At the DFT-r2SCAN level, Ho2RhSi3 (space group P63/mmc, no. 194) shows a V/N of 19 Å³ per atom. When Ho2RhSi3 (P-62c) is measured, the volume is 18.41 Å³/atom (diffraction).

According to r2SCAN+rVV10, KAuS2 (space group P4/mbm, no. 127) has an effective mass of electrons in the (001) plane of 2.8 mₑ and a me* along c of 0.29 mₑ.

According to r2SCAN+rVV10, C8H8INO (space group P21/c, no. 14) has an average Bader charge of C of 0.19 e, an average Bader charge of H of 0.12 e, an average Bader charge of O of -1.27 e, an average Bader charge of N of -1.36 e and an average Bader charge of I of 0.10 e.

At the DFT-r2SCAN level, TbPt2In (space group P63/mmc) (remark: metallic, and in good metals electrons carry most of the heat) shows a K/G of 3.27, a longitudinal sound velocity of 3.74 km s⁻¹, a shear-wave speed cs of 1.74 km s⁻¹, an average sound velocity of 1.96 km s⁻¹, a ΘD of 215 K and a minimum lattice thermal conductivity κ_min of 0.54 W/m-K.

At the DFT-r2SCAN level, Sc6As2PSe3 (space group C2/m) (remark: metallic, and in good metals electrons carry most of the heat) shows a K/G of 1.48, a longitudinal sound velocity of 6.02 km s⁻¹, a shear-wave speed cs of 3.59 km s⁻¹, an average sound velocity of 3.97 km s⁻¹, a ΘD of 434 K and a minimum lattice thermal conductivity κ_min of 0.99 W/m-K.

At the r2SCAN + SOC level, SrGe2 (space group P-3m1, no. 164) (remark: The undoped crystal's own electrons and holes change the coefficient by 10 μV/K or more up to 10²⁰ per cm³ at 300 K, up to 10²⁰ at 600 K and up to 10²⁰ at 900 K, and the second set's often at heavier doping and lower temperature too. Those values, of which some even have their sign reversed, hang on the overlap, and on giving electrons and holes the same relaxation time. r2SCAN can close a real gap. HSE06 gives these bands no gap) shows a σaa/τ at zero doping and T = 300 K of 66 ×10¹⁸ per Ω m s, a σaa/τ at zero doping and T = 600 K of 70 ×10¹⁸ per Ω m s, a σaa/τ at zero doping and T = 900 K of 77 ×10¹⁸ per Ω m s, an intrinsic σ/τ along c at 300 K of 22 ×10¹⁸ per Ω m s, an intrinsic σ/τ along c at 600 K of 24 ×10¹⁸ per Ω m s and an intrinsic σ/τ along c at 900 K of 28 ×10¹⁸ per Ω m s.

At the DFT-r2SCAN level, Ta2FeGa3 (space group P63/mmc, no. 194) shows an absolute value of the spin moment μS at the Fe site (SOC included) of 2.28 μB.

At the DFT-PBEsol level, IrIn2 (space group C2/m, no. 12) (biaxially strained by +4.5% in the (001) plane, cell otherwise fixed) shows a lowest Γ-point phonon frequency excluding acoustic modes (imaginary reported as negative) of 74.67 cm⁻¹.

According to DFT-r2SCAN, the tetragonal YOF(100) surface (top layer half a plane of YOF, then YOF, from the bulk band edges) has a surface electron affinity χ of 0.1 eV.

According to r2SCAN+rVV10, the ruthenium aluminide (110)–B-terminated dimolybdenum boride (001) (CuAl2 type) interface has an ideal work of separation of 4.36 J m-2, a W_adh (upper limit 2 × metal surface energy) of 4.36 J m-2, an equilibrium contact angle of 52 deg and an interfacial distance of 1.58 Å.

At the r2SCAN shifted to the HSE06 gap + SOC level, SrAg2PbBr6 (space group R-3, no. 148) shows a refractive index in the long-wavelength limit of 2.04, an electronic part of the relative permittivity (εel) of 4.17, an index of refraction at 589 nm of 2.14, a static electronic birefringence of 0.042, a double refraction for 589 nm light of 0.050 and an Abbe number (νd) of 14.

According to r2SCAN+rVV10, MgBeTe2 (space group I-42d, no. 122) (remark: without LO-TO splitting) has a highest optical phonon frequency at Γ of 456 cm⁻¹.

According to DFT-r2SCAN, the (100) surface of SrCa(CO3)2 (space group Pmc21) (ending in O over SrCO and, on the other side, ending in O over CaCO) has an average surface energy of the two slab faces of 0.80 J m-2, an offset of occupied surface levels above the VB edge of 0.86 eV and an average isotropic surface stress (positive = tensile) of 1.6 N/m.

According to r2SCAN+rVV10 shifted to the HSE06 gap, Fr2RhO3 (space group Cmcm, no. 63) has a na(589 nm) of 3.01, a refractive index at 589 nm for light polarized along b of 1.98 and a real part of the refractive index for E ∥ c at 589 nm of 1.78.

According to PBEsol+DMFT, Zr4Ni (space group I4/mmm, no. 139) has a max. long-lived d moment (PM state) of 0.121 μB, a largest instantaneous d-shell magnetic moment of 1.042 μB and an effective mass enhancement of 1.067.

According to DFT-r2SCAN, La6Pt4CuAuIn6 (space group P-62m, no. 189) has an electronic density of states near the Fermi level (within about 0.4 eV) of 0.563 states/eV per atom and a mixing energy relative to La3Pt2CuIn3 and La3Pt2AuIn3 in the P-62m structure of 1.253 meV per atom.

At the BEEF-vdW level, a substitutional As impurity at the Te site (site 2 of 2) in Pt5Se6Te4 (space group P-3m1, no. 164) (substituted fraction x = 1/12) shows an electronic density of states near the Fermi level (within about 0.4 eV) of 0.363 states/eV per atom.

According to DFT-HSE06, Gd2SiO4(CO3) (space group P-1, no. 2) has a computed band gap Eg of 6.8 eV.

At the r2SCAN+rVV10 level, Sr3SnTe4 (space group P4/mmm) shows a dNN(Sn–Te) of 3.24 Å and a dNN(Sr–Te) of 3.28 Å.

According to DFT-r2SCAN, HfZrO4 (space group Cmmm, no. 65) has a Zr NQCC (absolute value) of 27.3 MHz and a highest Zr NQR frequency of 7.41 MHz.

According to DFT-HSE06, a substitutional C impurity at the Ta site in glassy tantalum-oxygen (28.6 at.% Ta and 71.4 at.% O) (remark: this method failed its lab check; a learned potential made the glass) has a standard deviation of the thermodynamic transition level ε(-1/-3) with respect to the VBM, over sites of 0.40 eV.

According to r2SCAN+U, CoNbO4 (space group C2/m, no. 12) has a mean on-site interatomic force constant (IFC) for Co of 464 N/m, a mean on-site interatomic force constant (IFC) for Nb of 594 N/m and a mean on-site interatomic force constant (IFC) for O of 275 N/m.

At the r2SCAN with HSE06 band edges level, a substitutional Tl impurity at the Pb site in Pb5Zr4TiO15 (space group Cm, no. 8) (2a position with (x, y, z) = (-0.0, 0, 0.8)) (remark: further charges may be stable) shows a transition level ε(+1/-1) measured from the VBM of 0.74 eV and a transition level ε(+1/-1) measured down from the CBM of 3.25 eV.

At the r2SCAN+U level, CuFeAlO4 (space group P21, no. 4) (temperature: 300 K) shows a wavenumber below which vibrational modes carry 50% of the heat current of 66 cm⁻¹ and a wavenumber below which vibrational modes carry 90% of the heat current of 129 cm⁻¹.

At the r2SCAN+rVV10 level, AgCu2GaTe4 (space group I-42m, no. 121) (remark: metallic, and in good metals electrons carry most of the heat) shows a K/G of 5.88, a longitudinal sound velocity of 3.36 km s⁻¹, a shear-wave speed cs of 1.25 km s⁻¹, an average sound velocity of 1.42 km s⁻¹, a ΘD of 141 K and a minimum lattice thermal conductivity κ_min of 0.36 W/m-K.

At the DFT-r2SCAN level, CuMg30AlO32 (space group P4/mmm, no. 123) shows a dNN(Al–O) of 1.85 Å, a dNN(Mg–O) of 2.02 Å and a dNN(Cu–O) of 2.18 Å.

At the DFT-PBEsol level, LiAg2Ga3O6 (space group C2/m) shows a lowest Γ-point phonon frequency excluding acoustic modes (imaginary reported as negative) of 89.21 cm⁻¹.

According to r2SCAN+rVV10 with HSE06 band edges, a vacancy on the Te sublattice in BiGaTe (space group Cm, no. 8) (2a position with (x, y, z) = (0.78, 0, 0.21)) has a number of unpaired electrons (q = +2) of 0.00, a number of unpaired electrons (q = 0) of 0.00, a number of unpaired electrons (q = -1) of 1 and a number of unpaired electrons (q = -2) of 0.00.

According to r2SCAN with HSE06 band edges, a substitutional Sb impurity at the Ge site in Mg2GeO4 (space group Fd-3m, no. 227) (in the growth environment that most promotes this defect) has a ΔEf(q = +1) with the Fermi energy at the VBM of -2.37 eV, a ΔEf(q = 0) with the Fermi energy at the VBM of 1.39 eV and a ΔEf(q = -1) with the Fermi energy at the VBM of 5.94 eV.

At the DFT-r2SCAN level, Sc4ZrN5 (space group Immm, no. 71) shows a formation energy from the elements of -2.2 eV per atom.

At the PBEsol+DMFT level, Ru4CoAu4 (space group I4/mmm) (-3.6% biaxial strain in the (100) plane) shows a max. long-lived d moment (PM state) of 1.449 μB, a largest instantaneous d-shell magnetic moment of 1.815 μB and an effective mass enhancement of 1.986.

At the DFT-r2SCAN level, the (211) surface of MoRe2Al (space group Fm-3m) shows an electron work function of 4.6 eV.